| formula | space group | case | observed | functional | remark | result |
|---|---|---|---|---|---|---|
| boron nitride | F4̄3m | - | highest zone-centre phonon = 1055 cm⁻¹ (zinc blende, UV Raman) | LDA | without LO-TO splitting | highest zone-center phonon frequency 1068 cm⁻¹ |
| WCSi | I4mm | - | - | r²SCAN | - | density of states within about 0.2 eV of the Fermi level 0.583 states/eV per atom; mean Fermi velocity 5.019 10⁵ m/s; Drude plasma energy (mean over directions) 6.150 eV; Drude plasma energy (in the basal plane) 6.669 eV; Drude plasma energy (along c) 4.951 eV; resistivity times mean free path, ρλ (mean over directions) 7.509 10⁻¹⁶ Ω m² |
| LuCuSi | P6₃/mmc | - | - | r²SCAN | - | density 8.50 g/cm³; energy above competing phases -47 meV/atom; cohesive energy 4.98 eV/atom; states at Fermi level 0.34 per eV per atom |
| CdZn₅O₆ | P3m1 | Ni_Zn (site 1 of 5), 1 out of 15 | - | r²SCAN | doubtful: the moment doesn't fit the electron count, so bands are partly filled on this k-mesh | net spin moment of the cell 2.32 μB; largest spin moment on one atom 1.681 μB |
| La2AlRhS6 | P21/c | - | - | PBE | - | formation energy -1.43 eV per atom |
| Cs₄TiGeO₆ | Cmc2₁ | - | - | r²SCAN+rVV10 | - | formation energy -2.32 eV per atom |
| antiperovskite Ti₃TlN | - | - | - | r²SCAN | - | largest atomic moment 0.48 μB; magnetisation 0.00 T; size of the spin polarisation at Fermi level 0.0 %; lead of parallel spins over the best other order -14 meV per magnetic atom |
| VNbC₂(101̄0) surface | R3̄m | thickness t = 4.4 Å | - | PBE | - | surface energy 3.34 J/m² |
| Sr₄CaPtPb₂ | Fmmm | - | - | r²SCAN | - | formation energy -0.72 eV per atom |
| RbNi₂As₄ | I4/mmm | - | - | r²SCAN+rVV10 | - | density 5.72 g/cm³; energy above competing phases 118 meV/atom; cohesive energy 3.55 eV/atom; states at Fermi level 0.47 per eV per atom |
| Li10AgN3 | P-6m2 | - | - | r²SCAN+rVV10 | - | theoretical band gap 0.00 eV |
| indium orthotantalate | C2/c | - | InTaO4 (P2/c): volume = 11.98 Å³/atom (diffraction) | r²SCAN | - | volume 11.7 Å³ per atom |
| ordered Hf₀.₅Ti₀.₅N | R3m | - | - | PBEsol | - | bulk modulus 206 GPa |
| TaNbMo2 | P4/mmm | - | - | PET-OMAD-S (machine-learned potential) | - | shear modulus (Hill average) 54.88 GPa; Young's modulus (Hill average) 151.4 GPa; elastic constant C11 319.4 GPa; elastic constant C12 152.5 GPa; elastic constant C13 152.5 GPa; elastic constant C33 321.0 GPa |
| Ge₂Bi₂Te₅ | Cm | - | - | PBE | - | theoretical band gap 0.20 eV |
| ordered Ta₀.₅Nb₀.₅N | P6̄m2 | - | - | r²SCAN | - | shear modulus (Hill average) 244.2 GPa; Young's modulus (Hill average) 592.6 GPa; elastic constant C11 642.1 GPa; elastic constant C12 208.7 GPa; elastic constant C13 143.2 GPa; elastic constant C33 837.0 GPa |